| crystal | symmetry | case | theory | remark | result | lab value |
|---|---|---|---|---|---|---|
| C15H13F | Cc, #9 | missing H atom, 4a site (0.3, 0.29, 0.17), in equilibrium with the host's decomposition products | r2SCAN+rVV10 with HSE06 band edges | - | midgap formation energy 1.04 eV | - |
| kesterite-type ZnCu2GeSe4 | - | constrained to the Cu2ZnSnSe4 lattice | HISS+SOC | - | calculated energy gap 1.2 eV | unstrained ZnCu2GeSe4 (I-4): band gap = 1.38 eV (powder, diffuse reflectance) |
| Zn2CuNaCl6 | C2/c, #15 | - | r2SCAN+rVV10 | - | calculated energy gap 2.2 eV | - |
| ScRbHBP2O9 | P-1, #2 | - | DFT (r2SCAN) | - | per-axis rms displacement of Rb atoms from equilibrium at 0 K 0.049 angstrom; per-axis rms displacement of Sc atoms from equilibrium at 0 K 0.041 angstrom; per-axis rms displacement of H atoms from equilibrium at 0 K 0.157 angstrom; per-axis rms displacement of B atoms from equilibrium at 0 K 0.052 angstrom; per-axis rms displacement of P atoms from equilibrium at 0 K 0.040 angstrom; per-axis rms displacement of O atoms from equilibrium at 0 K 0.059 angstrom | - |
| AgIr2Y4 | R-3m, #166 | - | DFT (r2SCAN) | - | Y 4d contribution to N(E_F) in states per eV per Y atom 0.71; Ir 5d contribution to N(E_F) in states per eV per Ir atom 0.18; Ag 4d contribution to N(E_F) in states per eV per Ag atom 0.075 | - |
| Sc2Ag2C | R-3m | - | hybrid DFT (HSE06) | - | near-Fermi-level density of states (DOS, window half-width ≈ 0.2 eV) 0.315 states/eV per atom | - |
| C15H12ClNO2 | C2 | - | hybrid DFT (HSE06) | - | calculated min. direct gap 4.77 eV; calculated band gap including spin-orbit coupling 4.70 eV | - |
| Ga3MgBa | Cmcm, #63 | - | DFT (r2SCAN) | - | worst-axis ρ_0λ 38.5 ×10⁻¹⁶ Ω m² | - |
| C12H6F2N2O2 | P-1, #2 | - | r2SCAN+rVV10 | - | number of electrons in occupied 2p states per N atom 3.5; barycentre of the filled part of the N 2p band referenced to the valence band edge E_v -5.10 eV; number of electrons in occupied 2p states per F atom 5.0; barycentre of the filled part of the F 2p band referenced to the valence band edge E_v -6.76 eV | - |
| TbSF | P4/nmm | interstitial S | r2SCAN with HSE06 band edges | 4f levels left out | transition level ε(+2/+1) measured from the VBM 0.46 eV; transition level ε(+2/+1) measured down from the CBM 1.72 eV; transition level ε(+1/0) measured from the VBM 0.73 eV; donor ionization energy (+1/0) 1.44 eV | - |
| Zn6Te5O | I222 | - | DFT-PBEsol | - | volume per atom 22 Å^3/atom | - |
| In3Zn2Ti4 | C2/m, #12 | - | DFT (r2SCAN) | - | Drude plasma frequency 2.01 eV; rms Fermi velocity ⟨v_F²⟩^(1/2) 2.73 ×10⁵ m/s; bulk resistivity × electron mean free path 35.8 ×10⁻¹⁶ Ω m²; min. plasma freq. 1.38 eV; maximum plasma energy ħω_p 2.44 eV; resistivity–mean free path product along the best axis 25.2 ×10⁻¹⁶ Ω m² | - |
| ZrMgO3 | R3c, #161 | - | HSE06, of the electrons alone, at long wavelengths | - | birefringence 0.031; refractive index n 1.952 | - |
| In2GaAlN4 | P3m1 | - | DFT (r2SCAN) | - | min. optical phonon freq. at Γ (imag. as negative) 66.53 cm^-1; isotropic average of the lattice thermal conductivity tensor at 300 K 54.13 W/(m·K); κ_L (⊥ c, 300 K) 63.74 W/(m·K); c-axis lattice thermal conductivity at 300 K 34.91 W/(m·K); mean κ_lat of the monoisotopic crystal at T = 300 K 55.03 W/(m·K) | - |
| CrCaF5 | C2/c, #15 | - | r2SCAN+U | - | bulk/shear modulus ratio 2.29; longitudinal wave velocity 6.40 km/s; transverse wave speed c_T 3.37 km/s; average sound velocity 3.76 km/s; Θ_D 463 K; theoretical minimum κ_L 1.3 W/(m·K) | - |
| cubic SrTe(100)/tetragonal Ca4Sb2O(001) stack | - | - | r2SCAN+rVV10 | - | ideal work of separation 0.985 J/m²; shortest nearest-neighbour distance across the interface 3.11 angstrom; interface dipole potential step ΔV -0.199 eV | - |